Calculated properties

Q: What does r2SCAN with HSE06's shift give for a-Hf₀.₃₇Al₀.₂₈Y₀.₂₆La₀.₀₉O₁.₆₉ (remark: a learned potential made the glass)?
A: The theoretical optical band gap (Tauc) is 5.633 eV and the real part of the refractive index at 633 nm is 1.958.

Q: What does DFT-LDA give for YTlGeI₆ (#149)?
A: The average volume per atom is 38.9 A^3/atom.

Task: estimate the r2SCAN meta-GGA result for CaRhP (#109).
Answer: maximum ρλ over the transport axes 32.6 ×10⁻¹⁶ Ω m²

Task: estimate the r2SCAN meta-GGA result for Hf2RhGe (P21/m).
Answer: orbital-resolved DOS at EF for Hf 5d (eV⁻¹ per Hf atom) 1.00, orbital-resolved DOS at EF for Rh 4d (eV⁻¹ per Rh atom) 0.38, orbital-resolved DOS at EF for Ge 4s (eV⁻¹ per Ge atom) 0.014 and orbital-resolved DOS at EF for Ge 4p (eV⁻¹ per Ge atom) 0.24

Task: estimate the HSE06+SOC result for holes in the valence band of KYGeS₄ (#4).
Answer: Seebeck coefficient α for a doping density of 1e+18/cm³ at 300 K 564 uV/K, Seebeck coefficient α for a doping density of 1e+19/cm³ at 300 K 366 uV/K, Seebeck coefficient α for a doping density of 1e+20/cm³ at 300 K 179 uV/K and Seebeck coefficient α for a doping density of 1e+21/cm³ at 300 K 39 uV/K

Task: estimate the r2SCAN meta-GGA result for MnFePdNi5 (Amm2).
Answer: formation energy per atom -0.17 eV/atom

Q: What does Boltzmann equation in r2SCAN, with Mo's mass set to 183.8 give for La6MoO12 (R-3) (temperature: 300, mass of: Mo, mass: 183.8)?
A: The orientation-averaged phonon thermal conductivity at 300 K from the Boltzmann transport equation using r²SCAN and a modified mass for one element is 3.20 W/(m K), the r2SCAN Boltzmann-transport lattice thermal conductivity κl along the best-conducting direction at 300 K after mass substitution on one element is 3.75 W/(m K), the κ_lat along the lowest-conductivity axis (T = 300 K, BTE, r²SCAN, mass of one atomic species changed) is 2.92 W/(m K), the r2SCAN-BTE phonon thermal conductivity anisotropy factor (highest/lowest direction) at 300 K after changing the atomic mass of one element is 1.28, the orientationally averaged lattice thermal conductivity κl at 300 K with monoisotopic elements and mass substitution on one species (Peierls–Boltzmann equation, r2SCAN) is 3.20 W/(m K) and the average frequency-normalised phonon broadening at 300 K from Boltzmann transport in r2SCAN with a modified mass for one element is 3.37 %.

Task: estimate the DFT (PBEsol) result for Fe2N (Pbcn).
Answer: DOS within ~0.4 eV of EF 1.022 states/eV per atom, spin polarization around the Fermi energy -47.23 %, maximum local spin moment 1.398 μ_B and energy relative to the P-31m phase -2.26 meV atom⁻¹
Experiment gives it an ordered moment of 0.06 μB (for Fe, average moment per Fe).

Q: What does r2SCAN+D3(BJ)-ATM give for KHg₂InSe₄ (#23)?
A: The total (electronic + ionic) dielectric constant is 9.5.

Q: What does r2SCAN meta-GGA give for Ca₂Pt₃Cu (#194)?
A: The maximum ρλ over the transport axes is 21.6 ×10⁻¹⁶ Ω m².

Task: estimate the r2SCAN+rVV10 with HSE06 band edges result for the P4₁2₁2 TeO₂(100)/Fm-3m Ar(100) heterointerface.
Answer: VBM of the film relative to the substrate 4.40 eV and CBM of the film relative to the substrate -1.88 eV

Task: estimate the r2SCAN meta-GGA result for ordered VIrGe₀.₅Si₀.₅ (#6).
Answer: Ge 4p electron count per atom (filled states) 3.1, centroid of the occupied Ge 4p PDOS (E_VBM = 0) -3.36 eV, Si 3p electron count per atom (filled states) 3.0 and centroid of the occupied Si 3p PDOS (E_VBM = 0) -3.39 eV

Task: estimate the r2SCAN meta-GGA result for Ru₃Rh (#59).
Answer: imaginary part of the interband dielectric function at 3 eV 35 and imaginary part of the interband dielectric function at 5 eV 7.8

Q: What does r2SCAN meta-GGA give for Y₃NiAl₃Si₂ (#189)?
A: The Drude plasma energy ħΩ_p is 3.15 eV, the root mean square (RMS) electron velocity on the Fermi surface is 4.39 ×10⁵ m/s, the ρ0 × λ is 23.4 ×10⁻¹⁶ Ω m², the smallest principal plasma frequency is 2.73 eV, the largest intraband plasma frequency is 3.34 eV and the ρλ product along the best axis is 20.5 ×10⁻¹⁶ Ω m².

Task: estimate the r2SCAN meta-GGA result for Sr5In4Ga (P4/mmm).
Answer: Vzz(Ga) 1.10 ×10²¹ V/m², gallium electric field gradient (EFG) asymmetry parameter 0.00, absolute value of eQV_zz/h at the gallium nucleus 4.56 MHz and Ga NQR frequency ν_NQR (highest line) 2.28 MHz

Q: What does r2SCAN meta-GGA give for Y₃Pd₇P₄ (#12)?
A: The Y 4d electron count per atom (filled states) is 2.1, the band center ε_4d − EF of occupied Y states is -3.08 eV, the Pd 4d electron count per atom (filled states) is 9.2, the band center ε_4d − EF of occupied Pd states is -3.47 eV, the P 3p electron count per atom (filled states) is 3.8 and the band center ε_3p − EF of occupied P states is -4.16 eV.

Q: What does r2SCAN+rVV10 give for Ag2IF (Cmce)?
A: The average volume per atom is 20.8 A^3/atom.

Q: What does r2SCAN+rVV10 give for Fm-3m LaBi(100) on Fm-3m Cu(100)?
A: The ideal work of separation (W_sep) is 1.65 J m-2, the minimum atom–atom distance between film and substrate is 2.65 Å and the Φ(film) − Φ(substrate) is -0.818 eV.

Task: estimate the r2SCAN meta-GGA result for Ca₂FeN₂ (#12).
Answer: mean atomic spin moment of iron including its induced spin density 3.21 μ_B

Q: What does r2SCAN+rVV10 give for GaS on ZrS3?
A: The binding energy Eb is 14.73 meV/Å^2, the d_interlayer is 3.402 Å and the interfacial dipole shift is -0.007 eV.

Task: estimate the r2SCAN meta-GGA result for Ni₈Cu (#139).
Answer: G 95.2 GPa, elastic modulus 249 GPa, Poisson ratio 0.31, volumetric mass density 9.28 g cm⁻³, bulk modulus of elasticity 213 GPa and universal anisotropy 0.72

Task: estimate the r2SCAN+U result for Mn₃V₂O₈ (#82).
Answer: E_above_hull 14 meV atom⁻¹ and volumetric mass density 4.10 g cm⁻³

Task: estimate the r2SCAN meta-GGA result for Ba₂CaAlGe₂ (#72).
Answer: magnetization 0.054 T and spin polarization at the Fermi level 69 %

Q: What does HSE06+SOC give for electrons in In2Te3 (I41md)?
A: The maximum power factor divided by relaxation time at 300 K is 11 ×10¹⁰ W/(m K² s), the maximum power factor divided by relaxation time at 600 K is 27 ×10¹⁰ W/(m K² s) and the maximum power factor divided by relaxation time at 900 K is 36 ×10¹⁰ W/(m K² s).

Q: What does r2SCAN+rVV10 give for NiAs-type VS?
A: The formation energy per atom is -1.09 eV/atom.
Experiment gives it a formation enthalpy of -188 kJ/mol (B8, 298 K).

Task: estimate the revPBE+D3 result for Mo₂S₃ (#11).
Answer: average volume per atom 15.5 A^3/atom
In the lab, it shows a volume of 16.48 Å³/atom (diffraction).

Q: What does HSE06 hybrid DFT give for Eu₄Sb₂O (#139)?
A: The theoretical spin-resolved band gap (one channel) is 1.42 eV.

Q: What does r2SCAN meta-GGA give for Ca2Al2O5 (Pmna)?
A: The incompressibility is 150 GPa.

Task: estimate the r2SCAN meta-GGA result for ScPtZn₃ (#11).
Answer: orbital-resolved DOS at EF for Sc 3d (eV⁻¹ per Sc atom) 0.48, orbital-resolved DOS at EF for Pt 5d (eV⁻¹ per Pt atom) 0.11 and orbital-resolved DOS at EF for Zn 3d (eV⁻¹ per Zn atom) 0.005

Q: What does r2SCAN meta-GGA give for SrPtSn (#14)?
A: The formation energy per atom is -0.93 eV/atom.

Task: estimate the r2SCAN+U result for the (210) surface of ZnMnSnO₄ (#91).
Answer: specific surface energy 1.27 J m-2

Q: What does r2SCAN+rVV10 give for a-Al₀.₇₆Hf₀.₂₄O₁.₆₂ (remark: a learned potential made the glass; this method failed its lab check; its conductivities tend to be low)?
A: The harmonic (Allen-Feldman) thermal conductivity at 100 K is 0.407 W/(m K), the harmonic (Allen-Feldman) thermal conductivity at 150 K is 0.644 W/(m K), the harmonic (Allen-Feldman) thermal conductivity at 200 K is 0.834 W/(m K), the harmonic (Allen-Feldman) thermal conductivity at 250 K is 0.977 W/(m K), the harmonic (Allen-Feldman) thermal conductivity at 400 K is 1.22 W/(m K) and the harmonic (Allen-Feldman) thermal conductivity at 500 K is 1.30 W/(m K).